Computed values

TaW3Mo4Ru4Pt4 in Immm; PBEsol; longitudinal speed of sound in a polycrystal 5.764 km/s; transverse speed of sound in a polycrystal 3.235 km/s; elastic Debye temperature 436.9 K
Na3PO3Se in R3c; r2SCAN; electron density of states mass 0.39 m_e; effective density of conduction states at 300 K 6e+18 per cm³; distance to the next conduction band 1.62 eV; hole mass 5.2 m_e; hole density of states mass 15 m_e; effective density of valence states at 300 K 1.5e+21 per cm³
InCo$_2$U$_2$ in P4/mbm, tetragonal, zinc substituting for indium (ZnIn), 16.7% Zn doping; PBEsol; density of states within about 0.4 eV of the Fermi level 1.952 states/eV per atom
bcc Na(110)/hexagonal K$_3$P(10-10) interface; r²SCAN+rVV10 (remark: this method failed a lab check: work of separation); work of separation 0.238 J/m²
MoSe3SBr in P-1; r²SCAN+rVV10; calculated least direct gap 1.60 eV
C$_{10}$H$_4$Br$_2$O$_3$ in P2$_1$/c, monoclinic; r²SCAN+rVV10; volume 12.1 Å³ per atom
NpScBa$_2$Se$_6$ in P2$_1$/c, monoclinic; r²SCAN+rVV10; field gradient Vzz (Ba) -3.49 ×10²¹ V/m²; field gradient's asymmetry (Ba) 0.77; quadrupole coupling size (Ba) 19.9 MHz; highest NQR line (Ba) 10.9 MHz; field gradient Vzz (Sc) 0.58 ×10²¹ V/m²; field gradient's asymmetry (Sc) 0.65
CrSr$_2$O$_5$ in C2/m, monoclinic, hole carriers; r²SCAN with spin–orbit coupling (remark: The undoped crystal's own electrons and holes change the coefficient by 10 μV/K or more up to 10¹⁹ per cm³ at 900 K, and the second set's often at heavier doping and lower temperature too. Those values hang on the gap, and on giving electrons and holes the same relaxation time. r2SCAN usually makes a gap too narrow. HSE06 gives these bands a gap of 2.13 eV); Seebeck coefficient at 300 K (doping 1e+18 per cm³) 701 μV/K; Seebeck coefficient at 300 K (doping 1e+19 per cm³) 503 μV/K; Seebeck coefficient at 300 K (doping 1e+20 per cm³) 306 μV/K; Seebeck coefficient at 300 K (doping 1e+21 per cm³) 111 μV/K
PaZnF$_6$ in Fm-3m, cubic; r²SCAN shifted to the HSE06 gap; refractive index at long wavelengths 1.43; electronic permittivity 2.04; refractive index at 589 nm 1.44; Abbe number 70; onset of direct absorption at 1 per μm 5.81 eV; calculated onset above band gap 2.28 eV
ZrSe$_3$ in P2$_1$/m, monoclinic, neutral vacancy on the selenium sublattice (VSe), in the selenium-rich limit, 2e position at fractional coordinates 0.04, 0.25, 0.83; r²SCAN+rVV10; unrelaxed formation energy 1.31 eV; change of net moment 0.0 μB
GaAs in P4$_2$/mnm, tetragonal; r²SCAN+D4; volume 23.7 Å³ per atom; vs measured: GaAs (F-43m): volume = 22.59 Å³/atom (diffraction)
NbBS in P-3m1, trigonal; r²SCAN+rVV10; quadrupole coupling size (B) 0.256 MHz; highest NQR line (B) 0.128 MHz; field gradient Vzz (S) -3.86 ×10²¹ V/m²; field gradient's asymmetry (S) 0.00; quadrupole coupling size (S) 6.48 MHz; highest NQR line (S) 3.24 MHz